First-principles data

Calculations on 4H SiC(10-10) on R-3m RbHoO2(0001) with r²SCAN+rVV10 yield an ideal work of separation (W_sep) of 0.45 J m⁻², a smallest cross-interface atomic separation of 3.46 Å and an interface dipole potential of 3.48 eV.
With DFT-PBEsol, we obtain for Zr7P4 [C2/m] a ⟨v_F²⟩^(1/2) of 0.22 ×10⁶ m/s, a logarithmic average phonon frequency ω_log of 18 meV, a root-mean-square phonon energy ħω_2 weighted by electron–phonon coupling of 23 meV, a λ⟨(ħω)²⟩ of 190 meV², a phonon energy at which the cumulative electron-phonon coupling λ(ω) reaches half its total of 19 meV and a highest phonon energy ħω_max of 50 meV.
Calculations on monoclinic Fe2AsTe3 [Pm, monoclinic] with DFT-r2SCAN yield a net spin moment with SOC of 1.08 μB per formula unit.
Calculations on WMn2B4 [Immm] (double counting: fixed, bands: r2scan, kelvin: 600) with r²SCAN+DMFT at 600 K with a fixed double counting, paramagnetic yield a DMFT-calculated electronic gap of the paramagnet of 0.0 eV, a DMFT persistent local moment of 1.28 Bohr magnetons and an instantaneous local moment (DFT+DMFT) of 2.23 Bohr magnetons.
With DFT-HSE06, we obtain for hexagonal Ba3MgTe2S3 [P63/mcm, hexagonal] a calculated bandgap energy of 0.00 eV.
With PBEsol+DMFT, we obtain for monoclinic CrTi2NbN4 [C2/m, monoclinic] a maximum PM-phase persistent d-shell moment of 0.847 Bohr magnetons, a largest instantaneous d-electron local moment of 1.924 Bohr magnetons and a quasiparticle mass enhancement 1/Z of 1.732.
With DFT-r2SCAN, we obtain for tetragonal SrIrN [P42/mmc, tetragonal] an imaginary dielectric function ε2 (interband only) at 0.5 eV of 18, an imaginary dielectric function ε2 (interband only) at 0.75 eV of 12, an imaginary dielectric function ε2 (interband only) at 1 eV of 14, an imaginary dielectric function ε2 (interband only) at 1.25 eV of 11, an imaginary dielectric function ε2 (interband only) at 1.5 eV of 8.6 and an imaginary dielectric function ε2 (interband only) at 2 eV of 3.7.
Calculations on a Mg atom occupying a Lu lattice site (Mg_Lu) in M'-LuTaO4 [P2/c, monoclinic] with r²SCAN with HSE06 band edges (remark: further charges may be stable) yield a luminescence band width at 300 K for capture of an electron by the defect with charge 0 of 0.75 eV.
Calculations on tetragonal TiRhAl5 [P4/mmm, tetragonal] with DFT-r2SCAN (remark: metallic, and in good metals electrons carry most of the heat) yield an electronic contribution to the thermal conductivity at 300 K (Wiedemann–Franz law) of 50 W/(m K), a Pugh ratio (K/G) of 1.70, a longitudinal wave speed cL of 7.23 km s⁻¹, a sound velocity vT (shear mode) of 4.15 km s⁻¹, a Debye velocity of 4.61 km s⁻¹, a characteristic Debye temperature Θ of 545 K and a minimal lattice thermal conductivity (k_min) of 1.4 W/(m K).
Calculations on orthorhombic Al5O6(BO3) [Cmc21, orthorhombic] with DFT-HSE06 yield a calculated bandgap energy of 6.79 eV.
With DFT-r2SCAN, we obtain for MgP2O6 [C2/c] an EFG Vzz (Mg) of -0.64 ×10²¹ V/m², a quadrupole asymmetry parameter for magnesium of 0.60, an absolute value of the nuclear quadrupole coupling constant of magnesium of 3.09 MHz, a highest nuclear quadrupole resonance frequency of magnesium of 0.873 MHz, an EFG Vzz (P) of -7.69 ×10²¹ V/m² and a quadrupole asymmetry parameter for phosphorus of 0.29.
Calculations on monoclinic Sr2WO5 [C2/c, monoclinic] with DFT-r2SCAN yield a calculated minimum vertical gap between the valence and conduction bands of 3.15 eV and a calculated Eg (with SOC) of 2.81 eV. In the lab, Sr2WO5 (Pna21) shows a band gap of 4.0 eV (powder, UV-vis diffuse reflectance).
Calculations on a neutral La vacancy in La3IrO7 [Cmcm] (site 4a at 0 0 0, La-rich) with DFT-r2SCAN (remark: Another defect let the crystal relax to a form that is 4 meV per atom lower, so the crystal is unstable at 0 K) yield a formation enthalpy of 10.37 eV.
Calculations on UH4C8O6 [P-1] with r²SCAN+rVV10 shifted to the HSE06 gap yield a threshold energy for direct absorption of 1 per micrometer of 3.72 eV, a calculated absorption onset energy minus bandgap of 0.46 eV, a threshold energy for direct absorption of 10 per micrometer of 3.87 eV, a linear absorption coefficient (direct transitions, 589 nm) of 0.00 per μm and an ideal solar cell efficiency for a 0.5 μm thick absorber with direct absorption only of 1.2 %.
With r²SCAN+rVV10 with HSE06 band edges, we obtain for a Ga(010) contact to 1L arsenene (remark: the sheet didn't stay whole; this method failed a lab check: a barrier's change between two contacts, against spectra) a φBn of 0.718 eV and a φBp of 1.387 eV.
With DFT-r2SCAN, we obtain for Al2WO6 [P42/mnm] (partner: Ag(001)) a work of adhesion at the interface with Ag(001) calculated with the r2SCAN functional of 0.29 J m⁻².